Q: What does r²SCAN give for NiAl (nickel monoaluminide) (No. 198)?
A: The lowest zone-center optical phonon frequency (negative if imaginary) is 164.0 1/cm, the coefficient of linear expansion at 300 K averaged over the three principal axes is 9.900 ×10⁻⁶ K⁻¹, the Grüneisen coefficient at a temperature of 300 K is 1.654, the isobaric heat capacity at 300 K is 44.62 J/(mol K) and the entropy at 298.15 K is 46.58 J/(mol K).
As measured, NiAl (Pm-3m) has a linear thermal expansion coefficient of 13.5 10⁻⁶/K (polycrystal, 293 to 473 K, push-rod dilatometry). As measured, NiAl (Pm-3m) has a heat capacity of 45.9 J/(mol K) (300 K). As measured, NiAl (cubic, Pm-3m) has a standard entropy of 54.1 J/(mol K) (298 K).

Task: estimate the PET-OMAD-S (machine-learned potential) result for ordered In0.4Ga0.2Al0.4N (No. 119).
Answer: lowest zone-center optical phonon frequency (negative if imaginary) 85.50 1/cm, coefficient of linear expansion at 300 K averaged over the three principal axes 3.615 ×10⁻⁶ K⁻¹, Grüneisen coefficient at a temperature of 300 K 0.758, isobaric heat capacity at 300 K 35.68 J/(mol K) and entropy at 298.15 K 35.06 J/(mol K)

Q: What does r²SCAN give for Ba2SrB2O6 (No. 166)?
A: The lowest zone-center optical phonon frequency (negative if imaginary) is 79.39 1/cm, the coefficient of linear expansion at 300 K averaged over the three principal axes is 10.64 ×10⁻⁶ K⁻¹, the Grüneisen coefficient at a temperature of 300 K is 1.226, the isobaric heat capacity at 300 K is 197.9 J/(mol K) and the entropy at 298.15 K is 248.9 J/(mol K).

Task: estimate the GGA-PBEsol result for cubic calcium difluoride (CaF2) (initially fluorite-type).
Answer: lowest zone-center optical phonon frequency (negative if imaginary) 249.8 1/cm, coefficient of linear expansion at 300 K averaged over the three principal axes 19.06 ×10⁻⁶ K⁻¹, Grüneisen coefficient at a temperature of 300 K 1.810, isobaric heat capacity at 300 K 67.80 J/(mol K) and entropy at 298.15 K 69.66 J/(mol K)
Experiment gives CaF2 (Fm-3m) a linear thermal expansion coefficient of 18.85 10⁻⁶/K (cubic, single crystal, 300 K), a Grüneisen parameter of 1.83, a heat capacity of 67.03 J/(mol K) (fluorite, 298 K) and a standard entropy of 68.5 J/(mol K) (298 K).